Computed values

lutetium metaphosphate (LuP3O9) (Cc, no. 9) | HSE06 | calculated minimum vertical gap between the valence and conduction bands 7.67 eV | calculated band gap with SOC 7.64 eV | calculated lowest direct energy gap with spin–orbit effects 7.66 eV
beryllium hafnium fluoride (Be2HfF8) (P4/nnc, no. 126) | HSE06 | calculated minimum vertical gap between the valence and conduction bands 9.10 eV
barium lutetium oxide (Ba3Lu4O9) (R32, no. 155) | r2SCAN0 | calculated minimum vertical gap between the valence and conduction bands 5.76 eV | volumetric mass density 8.11 g/cm3 | energy relative to competing phases 10 meV per atom [lab value: Ba3Lu4O9 (R3): band gap = 5.64 eV (powder, diffuse reflectance)]
calcium indium plutonium chloride (CaInPuCl6) (P-31c, no. 163) | r2SCAN+U | calculated minimum vertical gap between the valence and conduction bands 2.02 eV | calculated band gap with SOC 1.84 eV
CoAl2TeO8 (Cmmm) | HSE06 | calculated minimum vertical gap between the valence and conduction bands 2.31 eV | calculated band gap with SOC 2.02 eV
silver hafnium fluoride (Ag2HfF6) (P2_1/c, no. 14) | HSE06 | calculated minimum vertical gap between the valence and conduction bands 4.45 eV | calculated band gap with SOC 4.32 eV | calculated lowest direct energy gap with spin–orbit effects 4.36 eV
α-sodium monouranate | HSE06 | calculated minimum vertical gap between the valence and conduction bands 3.87 eV | calculated band gap with SOC 3.53 eV | calculated lowest direct energy gap with spin–orbit effects 3.56 eV
Ac3Ga5SnO14 (P321) | HSE06 | calculated minimum vertical gap between the valence and conduction bands 4.97 eV | calculated band gap with SOC 4.80 eV | calculated lowest direct energy gap with spin–orbit effects 4.90 eV
AgSbTeSe (P3m1) | HSE06 | calculated minimum vertical gap between the valence and conduction bands 1.20 eV
Tl3Mn2Br3Cl4 (Immm) | HSE06 | calculated minimum vertical gap between the valence and conduction bands 4.36 eV | calculated band gap with SOC 3.90 eV
BBO (BaB2O4) (Pbcn, no. 60) | HSE06 | calculated minimum vertical gap between the valence and conduction bands 6.51 eV
Zn2InPS2 (Imm2, no. 44) | HSE06 | calculated minimum vertical gap between the valence and conduction bands 2.27 eV | calculated band gap with SOC 2.27 eV
zinc-blende aluminum nitride | HSE06 | calculated minimum vertical gap between the valence and conduction bands 5.55 eV [lab value: AlN (F-43m): smallest direct gap = 5.93 eV (film, spectroscopic ellipsometry)]
lithium lead iodide (Li2PbI4) (C2/m, no. 12) | HSE06 | calculated minimum vertical gap between the valence and conduction bands 3.13 eV | calculated band gap with SOC 2.44 eV | calculated lowest direct energy gap with spin–orbit effects 2.44 eV
sodium silver indium selenide (NaAgIn2Se4) (P2/c, no. 13) | HSE06 | calculated minimum vertical gap between the valence and conduction bands 0.85 eV
potassium vanadium bromide (K4VBr6) (R-3c, no. 167) | HSE06 | calculated minimum vertical gap between the valence and conduction bands 4.23 eV
Ba11(CN2)2N6 (P42/mnm) | HSE06 | calculated minimum vertical gap between the valence and conduction bands 1.59 eV | calculated band gap with SOC 1.18 eV
scandium tin selenide (ScSnSe3) (R-3, no. 148) | r2SCAN+rVV10 | calculated minimum vertical gap between the valence and conduction bands 0.64 eV
ordered Hg0.5Zn0.5Te (P-4m2, no. 115) | PBEsol | calculated minimum vertical gap between the valence and conduction bands 0.07 eV
Cs2Mg3SnP4 (Ibam) | r2SCAN | calculated minimum vertical gap between the valence and conduction bands 1.81 eV
rhombohedral titanium trifluoride (R-3c, no. 167) | LAK | calculated minimum vertical gap between the valence and conduction bands 0.56 eV
Rb3Y2(AsO4)3 (C2, no. 5) | r2SCAN | calculated minimum vertical gap between the valence and conduction bands 4.96 eV
Rb2GeS3 (C2/m, no. 12) | r2SCAN | calculated minimum vertical gap between the valence and conduction bands 2.75 eV
Y4Rh3PtBiTe3 (R3m) | HSE06 | calculated minimum vertical gap between the valence and conduction bands 0.43 eV
K2MnCl4F2 (C2/m, no. 12) | HSE06 | calculated minimum vertical gap between the valence and conduction bands 2.27 eV
perovskite GdRhO3 | HSE06 | calculated minimum vertical gap between the valence and conduction bands 2.49 eV
KH2SI (Pmma, no. 51) | HSE06 | calculated minimum vertical gap between the valence and conduction bands 4.98 eV | calculated band gap with SOC 4.71 eV | calculated lowest direct energy gap with spin–orbit effects 4.71 eV
strontium magnesium bismuth antimonide (SrMg2BiSb) (P3m1, no. 156) | GW (G₀W₀@r2SCAN) | calculated minimum vertical gap between the valence and conduction bands 1.99 eV | renormalisation factor Z at the valence-band maximum 0.78 | quasiparticle residue at the bottom of the conduction band 0.78 | calculated band gap with SOC 1.29 eV | calculated lowest direct energy gap with spin–orbit effects 1.53 eV
HfS2Cl2 (C2/m, no. 12) | HSE06 | calculated minimum vertical gap between the valence and conduction bands 2.55 eV | calculated band gap with SOC 2.55 eV | calculated lowest direct energy gap with spin–orbit effects 2.55 eV
KIn(SeO3)2 (Pnma, no. 62) | HSE06 | calculated minimum vertical gap between the valence and conduction bands 4.80 eV | calculated band gap with SOC 4.80 eV
ordered Bi2Te1.5S1.5 (R3m, no. 160) | GW (G₀W₀@r2SCAN) | calculated minimum vertical gap between the valence and conduction bands 0.77 eV | renormalisation factor Z at the valence-band maximum 0.76 | quasiparticle residue at the bottom of the conduction band 0.78 [lab value: Bi2Te1.5S1.5 (alloy, R-3m): band gap = 0.2 eV (ARPES at 10-80 K)]
Co2Mn3Cr(PO4)6 (P1, no. 1) | r2SCAN+U | calculated minimum vertical gap between the valence and conduction bands 0.81 eV